Simulation summary

Q: What does r2SCAN0 give for LiZn2GaS4 in I-42m?
A: The calculated energy band gap is 4.79 eV.

Task: estimate the HISS result for delafossite CuGaO2 in R-3m (+1.6% uniaxial strain along [0001], other dimensions held).
Answer: calculated energy band gap 3.24 eV
In the lab, unstrained CuGaO2 (R-3m) shows a band gap of 2.55 eV (powder, optical absorption).

Task: estimate the r2SCAN result for Cd2HgSSe2 in P1.
Answer: calculated energy band gap 0.58 eV

Task: estimate the r2SCAN result for Co5TiSc2B2 in P4/mbm, No. 127.
Answer: calculated energy band gap 0.00 eV